DFT results

Within r2SCAN+U, ZnNi3O7 [R-3] is found to have a rate of change of the band gap with pressure of 8.1 meV/GPa, a calculated change in band gap per unit volumetric strain of -0.85 eV, a calculated dE_g^dir/d ln V of -1.26 eV and a bulk modulus −V(∂P/∂V) of 105 GPa. wurtzite-stannite Cu2HgSe4Si was studied in r2SCAN, where its rate of change of the band gap with pressure equals 46.3 meV/GPa, its calculated change in band gap per unit volumetric strain equals -3.03 eV, its calculated dE_g^dir/d ln V equals -3.03 eV and its bulk modulus −V(∂P/∂V) equals 65.4 GPa. CuAu-ordered AlCuSe2 [P-4m2, no. 115] was studied in r2SCAN+rVV10, where its rate of change of the band gap with pressure equals -14.7 meV/GPa, its calculated change in band gap per unit volumetric strain equals 0.34 eV, its calculated dE_g^dir/d ln V equals 0.34 eV and its bulk modulus −V(∂P/∂V) equals 23.5 GPa. In the lab, AlCuSe2 (chalcopyrite, I-42d) shows a bulk modulus of 84 GPa. Within r2SCAN, Ag3Cl2F6P [C2/m, no. 12] is found to have a rate of change of the band gap with pressure of -115 meV/GPa, a calculated change in band gap per unit volumetric strain of 2.14 eV, a calculated dE_g^dir/d ln V of 3.44 eV and a bulk modulus −V(∂P/∂V) of 18.7 GPa. Within r2SCAN+U, FeTi(PO4)2 [P21/m] is found to have a rate of change of the band gap with pressure of -12.3 meV/GPa, a calculated change in band gap per unit volumetric strain of 0.67 eV, a calculated dE_g^dir/d ln V of 0.87 eV, a logarithmic derivative of the magnetic moment with respect to volume of 0.01 and a bulk modulus −V(∂P/∂V) of 54.8 GPa. C15H10CdO6 [P2/c, no. 13] was studied in r2SCAN+rVV10, where its rate of change of the band gap with pressure equals -231 meV/GPa, its calculated change in band gap per unit volumetric strain equals 3.55 eV, its calculated dE_g^dir/d ln V equals 3.55 eV and its bulk modulus −V(∂P/∂V) equals 15.4 GPa. Within r2SCAN+rVV10, AlInS2 [C2/m, no. 12] is found to have a rate of change of the band gap with pressure of -225 meV/GPa, a calculated change in band gap per unit volumetric strain of 4.66 eV, a calculated dE_g^dir/d ln V of 5.93 eV and a bulk modulus −V(∂P/∂V) of 20.7 GPa. CaHfSi2O7 [C2] was studied in r2SCAN, where its rate of change of the band gap with pressure equals 29.2 meV/GPa, its calculated change in band gap per unit volumetric strain equals -4.35 eV, its calculated dE_g^dir/d ln V equals -4.35 eV and its bulk modulus −V(∂P/∂V) equals 149 GPa. Within r2SCAN+U, CaO5SnV [C2/c, no. 15] is found to have a rate of change of the band gap with pressure of 5.8 meV/GPa, a calculated change in band gap per unit volumetric strain of -0.60 eV, a calculated dE_g^dir/d ln V of -1.07 eV, a logarithmic derivative of the magnetic moment with respect to volume of 0.11 and a bulk modulus −V(∂P/∂V) of 105 GPa. Within r2SCAN+rVV10, Bi2MnS4 [Fd-3m, no. 227] is found to have a rate of change of the band gap with pressure of -17.6 meV/GPa, a calculated change in band gap per unit volumetric strain of 1.13 eV, a calculated dE_g^dir/d ln V of 0.49 eV, a logarithmic derivative of the magnetic moment with respect to volume of 0.15 and a bulk modulus −V(∂P/∂V) of 64.2 GPa. Within r2SCAN+U, CrLaO3 [Imma, no. 74] is found to have a rate of change of the band gap with pressure of 3.4 meV/GPa, a calculated change in band gap per unit volumetric strain of -0.65 eV, a calculated dE_g^dir/d ln V of -1.08 eV, a logarithmic derivative of the magnetic moment with respect to volume of 0.24 and a bulk modulus −V(∂P/∂V) of 190 GPa. As measured, CrLaO3 (Pnma) has a bulk modulus of 188 GPa (high-pressure neutron powder diffraction at room temperature). Within r2SCAN, BaO6TeZr [P-31c, no. 163] is found to have a rate of change of the band gap with pressure of 29.7 meV/GPa, a calculated change in band gap per unit volumetric strain of -2.35 eV, a calculated dE_g^dir/d ln V of -2.35 eV and a bulk modulus −V(∂P/∂V) of 79.4 GPa. H6Mg2Ru [Fm-3m, no. 225] was studied in r2SCAN, where its rate of change of the band gap with pressure equals 15.2 meV/GPa, its calculated change in band gap per unit volumetric strain equals -1.23 eV, its calculated dE_g^dir/d ln V equals -1.23 eV and its bulk modulus −V(∂P/∂V) equals 81.4 GPa. BaN4WZr [P21/m, no. 11] was studied in r2SCAN, where its rate of change of the band gap with pressure equals -10.0 meV/GPa, its calculated change in band gap per unit volumetric strain equals 0.70 eV, its calculated dE_g^dir/d ln V equals 0.49 eV and its bulk modulus −V(∂P/∂V) equals 70.5 GPa. Within r2SCAN+rVV10, Cs2H4O6Te [C2/c, no. 15] is found to have a rate of change of the band gap with pressure of 102 meV/GPa, a calculated change in band gap per unit volumetric strain of -3.12 eV, a calculated dE_g^dir/d ln V of -3.12 eV and a bulk modulus −V(∂P/∂V) of 30.4 GPa. Ag2GeO6Sc2 [C2/m, no. 12] was studied in r2SCAN, where its rate of change of the band gap with pressure equals 30.1 meV/GPa, its calculated change in band gap per unit volumetric strain equals -2.76 eV, its calculated dE_g^dir/d ln V equals -1.84 eV and its bulk modulus −V(∂P/∂V) equals 91.6 GPa. Within r2SCAN, MgSiO3 post-perovskite [Cmcm] is found to have a rate of change of the band gap with pressure of 59.2 meV/GPa, a calculated change in band gap per unit volumetric strain of -13.2 eV, a calculated dE_g^dir/d ln V of -13.2 eV and a bulk modulus −V(∂P/∂V) of 223 GPa. When it is measured, the bulk modulus is 248 GPa (post-perovskite, zero-pressure value from equation-of-state fit to high-pressure data, laser-heated diamond anvil cell). SrY2PdO5 [P4/mbm] was studied in r2SCAN, where its rate of change of the band gap with pressure equals 19.0 meV/GPa, its calculated change in band gap per unit volumetric strain equals -2.72 eV, its calculated dE_g^dir/d ln V equals -3.04 eV and its bulk modulus −V(∂P/∂V) equals 144 GPa. Within r2SCAN+rVV10, AgInSe3Zn [Cm, no. 8] is found to have a rate of change of the band gap with pressure of 37.9 meV/GPa, a calculated change in band gap per unit volumetric strain of -2.19 eV, a calculated dE_g^dir/d ln V of -2.10 eV and a bulk modulus −V(∂P/∂V) of 57.9 GPa. Within r2SCAN+rVV10, AsBa4OP [Cmcm, no. 63] is found to have a rate of change of the band gap with pressure of -35.1 meV/GPa, a calculated change in band gap per unit volumetric strain of 1.57 eV, a calculated dE_g^dir/d ln V of 1.57 eV and a bulk modulus −V(∂P/∂V) of 44.7 GPa. Within r2SCAN, KNbNd2O6 [C2/m, no. 12] (remark: 4f levels left out) is found to have a rate of change of the band gap with pressure of 8.7 meV/GPa, a calculated change in band gap per unit volumetric strain of -0.94 eV, a calculated dE_g^dir/d ln V of -0.85 eV and a bulk modulus −V(∂P/∂V) of 108 GPa. Br2GeSr3 [Immm, no. 71] was studied in r2SCAN+rVV10, where its rate of change of the band gap with pressure equals -137 meV/GPa, its calculated change in band gap per unit volumetric strain equals 3.70 eV and its bulk modulus −V(∂P/∂V) equals 27.0 GPa. Within r2SCAN, CaTeO3 [P21] is found to have a rate of change of the band gap with pressure of -269 meV/GPa, a calculated change in band gap per unit volumetric strain of 6.75 eV, a calculated dE_g^dir/d ln V of 6.71 eV and a bulk modulus −V(∂P/∂V) of 25.1 GPa. Within r2SCAN, Ag2B2HfO6 [C2/m, no. 12] is found to have a rate of change of the band gap with pressure of 34.7 meV/GPa, a calculated change in band gap per unit volumetric strain of -2.70 eV and a bulk modulus −V(∂P/∂V) of 77.9 GPa. BiO7Y3 [Cmcm, no. 63] was studied in r2SCAN, where its rate of change of the band gap with pressure equals 24.6 meV/GPa, its calculated change in band gap per unit volumetric strain equals -3.87 eV, its calculated dE_g^dir/d ln V equals -4.06 eV and its bulk modulus −V(∂P/∂V) equals 157 GPa. C10H16ClNO4 [P21/m, no. 11] was studied in r2SCAN+rVV10, where its rate of change of the band gap with pressure equals -201 meV/GPa, its calculated change in band gap per unit volumetric strain equals 2.43 eV, its calculated dE_g^dir/d ln V equals 1.96 eV and its bulk modulus −V(∂P/∂V) equals 12.1 GPa. BaGeO4Zn [P63, no. 173] was studied in r2SCAN, where its rate of change of the band gap with pressure equals 38.3 meV/GPa, its calculated change in band gap per unit volumetric strain equals -2.94 eV and its bulk modulus −V(∂P/∂V) equals 76.8 GPa. Within r2SCAN, FLaO4Te [C2/m, no. 12] is found to have a rate of change of the band gap with pressure of 55.1 meV/GPa, a calculated change in band gap per unit volumetric strain of -2.35 eV, a calculated dE_g^dir/d ln V of -2.35 eV and a bulk modulus −V(∂P/∂V) of 42.7 GPa. Within r2SCAN+rVV10, C22H28F2O9 [C2, no. 5] is found to have a rate of change of the band gap with pressure of -143 meV/GPa, a calculated change in band gap per unit volumetric strain of 1.87 eV, a calculated dE_g^dir/d ln V of 1.84 eV and a bulk modulus −V(∂P/∂V) of 13.1 GPa. Br6In2Zr [P4/mnc, no. 128] was studied in r2SCAN+rVV10, where its rate of change of the band gap with pressure equals -169 meV/GPa, its calculated change in band gap per unit volumetric strain equals 3.40 eV, its calculated dE_g^dir/d ln V equals 2.60 eV and its bulk modulus −V(∂P/∂V) equals 20.2 GPa. Within r2SCAN, AsBO5Pb [P31, no. 144] is found to have a rate of change of the band gap with pressure of 6.7 meV/GPa, a calculated change in band gap per unit volumetric strain of -0.60 eV and a bulk modulus −V(∂P/∂V) of 89.5 GPa. BaCu5La4O12 [P4/m, no. 83] was studied in r2SCAN, where its rate of change of the band gap with pressure equals -12.4 meV/GPa, its calculated change in band gap per unit volumetric strain equals 1.61 eV, its calculated dE_g^dir/d ln V equals 1.53 eV, its logarithmic derivative of the magnetic moment with respect to volume equals 0.67 and its bulk modulus −V(∂P/∂V) equals 130 GPa.